Cs3Ag3Sb2 (R-3m)
functional: r2SCAN+SOC
volume: 37.7 Å³/atom

In2Ga3N4Sb (R3m)
functional: DFT-r2SCAN
volume: 16.6 Å³/atom

HfRuRh2In2 (P4/nmm)
functional: DFT-r2SCAN
volume: 16.5 Å³/atom

Cu2Ga6As3PTe4 (Fmm2)
functional: DFT-PBEsol
volume: 24.4 Å³/atom

Ni2HfGa (Fm-3m)
functional: HSE06+D3
volume: 13.2 Å³/atom
measured: volume = 13.81 Å³/atom (diffraction)

CdSiN2 (Pna21)
functional: DFT-r2SCAN
volume: 11.8 Å³/atom

LaCo2AsN (Cmcm)
functional: DFT-r2SCAN
volume: 14.6 Å³/atom

Y3Co2In4 (P-6)
functional: r2SCAN+rVV10
volume: 21.1 Å³/atom